Calculated properties

B11 TiAg; PBEsol; volume per atom 16.6 A^3/atom; vs observed: TiAg (P4/mmm): volume 17.17 Å³/atom (diffraction)
Na$_2$(BF$_4$)F [#14], treated as non-magnetic; r2SCAN+rVV10; theoretical density 2.71 g/cm³; cohesive energy E$_c$ 4.74 eV per atom
Ca2CuZn2P3 [P3m1]; r2SCAN+rVV10; theoretical density 4.10 g/cm³; energy relative to competing phases 20 meV/atom; cohesive energy E$_c$ 3.71 eV per atom
Mg2Rh3Bi [P-3m1]; r2SCAN; net magnetic moment μ 0.00 Bohr magnetons per atom
L10 NiZn [P4/mmm]; PBEsol; lowest zone-centre optic mode frequency (negative when imaginary) 244.2 cm^-1
TlLuS2 [P63/mmc]; r2SCAN+rVV10; theoretical density 7.50 g/cm³; cohesive energy E$_c$ 4.96 eV per atom
Hf$_2$MnCo$_3$ [#166]; PBE; formation energy -0.35 eV per atom
RbSb(BF$_4$)F$_3$ [#198]; r2SCAN; net magnetic moment μ 0.00 Bohr magnetons per atom
Na$_2$PdTe$_2$ [#36]; HSE06; volume per atom 27.6 A^3/atom
diamond (C), biaxially strained by +1.6% in the (001) plane, cell otherwise fixed; WC; electron effective mass 0.39 mₑ; vs observed: unstrained C (diamond, Fd-3m): electron mass 0.386 m_e (single crystal, conductivity, time-resolved cyclotron resonance)
GaYN$_2$ [#115]; GW (G0W0 from PBE); calculated smallest direct gap 2.501 eV
Ta$_2$OsAl [#216], treated as non-magnetic; r2SCAN; theoretical density 15.04 g/cm³; cohesive energy E$_c$ 7.05 eV per atom; density of states at the Fermi level 1.17 per eV per atom
Th$_3$BeSi$_3$H$_2$ [#189]; r2SCAN; calculated VBM–CBM gap 0.00 eV
Li$_2$InGa$_2$ [#166]; PBE; net magnetic moment μ 0.00 Bohr magnetons per atom
LaCu$_2$ [#191], 10 GPa; optB88-vdW (remark: without LO-TO splitting); maximum zone-center phonon frequency (no LO-TO splitting) 225 cm^-1
AlB2-type YB$_2$ [#191]; PET-OMAD-S (machine-learned potential); volume per atom 11.8 A^3/atom; vs observed: volume 11.98 Å³/atom (diffraction)